Simulation summary

- CeRhGe (Pnma): r²SCAN net spin moment 0.00 Bohr magnetons per atom
- HfZn4 (Imma): r²SCAN cell volume per atom 15.6 Å^3/atom
- non-crystalline boron-carbon-nitrogen (51 at.% B, 14 at.% C and 35 at.% N, 2.341 g/cc): r²SCAN+rVV10 (remark: a learned potential made the glass) phonon heat capacity Cv(500 K) in the harmonic approximation 1.38 J/g·K, phonon heat capacity Cv(600 K) in the harmonic approximation 1.53 J/g·K
- Pr4SbTe3 (I4/mmm): r²SCAN+rVV10 density 6.78 g/cm^3, ΔE vs. competing phases 0 meV atom⁻¹, density of states at the Fermi level 0.48 per eV per atom
- Sr2RuTlO6 (C2/m), substitutional barium impurity at the strontium site, 1-in-6 replacement: r²SCAN (remark: not the ground state) net magnetic moment of the simulation cell (spin only) 9 μ_B, maximum local spin moment 1.775 μ_B
- Fe2Sn (P-3m1), AFM, alternating (11-20) planes: GGA-PBEsol cell volume per atom 13.6 Å^3/atom [experiment: Fe2Sn (P63/mmc): volume 13.45 Å³/atom (diffraction)]
- Zr6ZnSn (Pm-3): r²SCAN N(EF) including spin-orbit coupling 1.02 per eV per atom
- Na3Ag3CdCl8 (R-3m): r²SCAN shifted to the HSE06 gap refractive index extrapolated to infinite wavelength 1.77, high-frequency relative permittivity 3.14, real part of the complex refractive index at 589 nm 1.80, long-wavelength birefringence 0.007, Δn(589 nm) 0.007, reciprocal dispersive power 39